Compound	Symmetry	System	Method	Result	expt.
LaVI5O16	P2_1/c	-	HSEsol	lattice constant a 7.376 Å; lattice constant b 17.875 Å; lattice constant c 12.527 Å; cell angle β 124.15 degrees	-
Ba3Pd7Ag2	C2/m	substitutional zinc impurity at the silver site, 1 in 6	DFT (r2SCAN)	lattice constant a 9.833 Å; lattice constant b 5.676 Å; lattice constant c 9.545 Å; mean distance from the doped site to its 6 nearest neighbours 2.656 Å; change in volume per atom -0.420 %	-
baddeleyite (zirconia)	-	substitutional ruthenium impurity at the zirconium site, 1 in 8	hybrid DFT (HSE06)	lattice constant a 5.131 Å; lattice constant b 5.140 Å; lattice constant c 5.337 Å; mean distance from the doped site to its 7 nearest neighbours 2.142 Å; change in volume per atom -0.966 %	-
SrYAgSe3	Cmcm	-	DFT (r2SCAN)	lattice constant a 4.183 Å; lattice constant b 13.82 Å; lattice constant c 10.71 Å; density 5.594 g/cm³; mean distance to the nearest neighbour 2.743 Å; shortest distance from Y to its first shell of neighbours 2.912 Å	-
YAu3	Pmmn	-	BLYP	lattice constant a 5.144 Å; lattice constant b 6.572 Å; lattice constant c 5.169 Å	-
Pb7S5Se2	P-1	Au substituting for Pb (site 1 of 4), 1 in 14	DFT (r2SCAN)	lattice constant a 4.219 Å; lattice constant b 9.568 Å; lattice constant c 10.43 Å; mean distance from the doped site to its 6 nearest neighbours 2.978 Å; change in volume per atom -1.384 %	-
MgSnP2O8	C2/m	-1% biaxial strain in the (100) plane	DFT (r2SCAN)	lattice constant a 7.967 Å; lattice constant b 5.213 Å; lattice constant c 6.492 Å; density 4.102 g/cm³; mean distance to the nearest neighbour 1.605 Å; shortest distance from Mg to its first shell of neighbours 1.967 Å	-
fcc cesium	-	-	r2SCAN+D3	lattice constant a 7.854 Å	-
Bi2WO6	Aea2	-2.25% uniaxial strain along [010]	DFT (r2SCAN)	lattice constant a 5.536 Å; lattice constant b 16.19 Å; lattice constant c 5.536 Å; density 9.342 g/cm³; mean distance to the nearest neighbour 1.979 Å; longest distance from O to its first shell of neighbours 2.772 Å	Bi2WO6 (Aea2): a = 5.461 Å (nanostructure, powder XRD, on the paper's own axes); unstrained Bi2WO6 (Pca21): density = 9.5 g/cm³
Pd8Te	I4/mmm	-2% uniaxial strain along [001]	DFT (r2SCAN)	lattice constant a 8.393 Å; lattice constant c 3.971 Å; density 11.62 g/cm³; mean distance to the nearest neighbour 2.777 Å; shortest distance from Pd to its first shell of neighbours 2.770 Å; longest distance from Pd to its first shell of neighbours 2.827 Å	-
Pb2VO2F5	P-1	substitutional aluminum impurity at the lead site (site 1 of 2), 1 in 8	hybrid DFT (HSE06)	lattice constant a 5.818 Å; lattice constant b 7.088 Å; lattice constant c 8.256 Å; mean distance from the doped site to its 8 nearest neighbours 2.350 Å; change in volume per atom -0.907 %	-
VMo	Pm-3m	-	DFT (r2SCAN)	lattice constant a 3.057 Å; density 8.538 g/cm³; mean distance to the nearest neighbour 2.647 Å; shortest distance between two atoms 2.647 Å	-
Heusler Co2TiAl	Fm-3m	-	AM05	lattice constant a 5.757 Å	a = 5.847 Å (L2_1 (Heusler))
chalcopyrite zinc tin nitride	-	-1% uniaxial strain along [001]	DFT (r2SCAN)	lattice constant a 4.770 Å; lattice constant c 9.488 Å; density 6.525 g/cm³; mean distance to the nearest neighbour 2.058 Å; shortest distance from Zn to its first shell of neighbours 2.053 Å; longest distance from Zn to its first shell of neighbours 2.053 Å	-
AuAsTe4	C2/m	at 4.5 GPa	DFT (r2SCAN)	lattice constant a 12.52 Å; lattice constant b 4.159 Å; lattice constant c 7.035 Å; density 8.518 g/cm³; mean distance to the nearest neighbour 2.816 Å; shortest distance from Te to its first shell of neighbours 2.795 Å	-
kyawthuite (bismuth antimonate)	C2/c	-	vdW-DF-cx	lattice constant a 12.022 Å; lattice constant b 4.949 Å; lattice constant c 5.475 Å; cell angle β 106.50 degrees	b = 4.889 Å (powder XRD, on the paper's own axes)
LuAgMo2O8	P-3m1	at 20 GPa	hybrid DFT (HSE06)	lattice constant a 5.755 Å; lattice constant c 5.618 Å; density 6.212 g/cm³; mean distance to the nearest neighbour 1.805 Å; shortest distance from Ag to its first shell of neighbours 2.298 Å; longest distance from Ag to its first shell of neighbours 2.298 Å	-
Zr3S3Se2Te	P3m1	-	r2SCAN+D3(BJ)	lattice constant a 3.752 Å; lattice constant c 18.39 Å	-
CeCu2Si2	I4/mmm	-	AM05	lattice constant a 4.027 Å; lattice constant c 9.706 Å	a = 4.1, c = 9.924 Å (ThCr2Si2 type, powder, 300 K, X-ray diffraction)
sillenite Bi12GeO20	-	-	hybrid DFT (HSE06)	lattice constant a 10.214 Å	a = 10.146 Å (body-centred cubic)
HgCl	I4/mmm	-	HSE06+D3	lattice constant a 4.572 Å; lattice constant c 11.02 Å; density 6.808 g/cm³; mean distance to the nearest neighbour 2.426 Å	a = 4.482, c = 10.91 Å (β), density = 7.15 g/cm³ (298 K)
TaHf7N4	P3m1	-	DFT (r2SCAN)	lattice constant a 3.201 Å; lattice constant c 20.51 Å; density 13.56 g/cm³; mean distance to the nearest neighbour 2.246 Å; shortest distance from N to its first shell of neighbours 2.210 Å; longest distance from N to its first shell of neighbours 2.272 Å	-
ordered Cs0.25K0.75Cl	Cmmm	+3% biaxial strain in the (010) plane	hybrid DFT (HSE06)	lattice constant a 9.547 Å; lattice constant b 12.95 Å; lattice constant c 4.748 Å; density 2.218 g/cm³; mean distance to the nearest neighbour 3.209 Å; shortest distance from Cl to its first shell of neighbours 3.116 Å	-
ordered Sc0.25Al0.75N	Amm2	-0.8% uniaxial strain along [010]	DFT (r2SCAN)	lattice constant a 3.171 Å; lattice constant b 6.338 Å; lattice constant c 9.063 Å; density 3.317 g/cm³; mean distance to the nearest neighbour 1.913 Å; shortest distance from Sc to its first shell of neighbours 2.022 Å	-